DFT results

sphalerite-type CdTe, +3% equibiaxial strain in (001) by DFT (PBEsol) (remark: without LO-TO splitting) -> highest zone-center phonon frequency 138 cm-1; vs measured: unstrained CdTe (F-43m): highest zone-centre phonon 141 cm⁻¹ (Raman scattering)
ThCu2P2 in P-3m1 by r²SCAN+rVV10 (remark: without LO-TO splitting) -> highest zone-center phonon frequency 340 cm-1
CuPt-ordered In0.5Ga0.5P in No. 160 by PET-OMAD-S (machine-learned potential) (remark: without LO-TO splitting) -> highest zone-center phonon frequency 345 cm-1; vs measured: In0.5Ga0.5P (alloy, F-43m): highest zone-centre phonon 372 cm⁻¹ (infrared transmission)
SbAs in R3m, +4.5% shear strain between [11-20] and [0001] by DFT (r2SCAN) (remark: without LO-TO splitting) -> highest zone-center phonon frequency 197 cm-1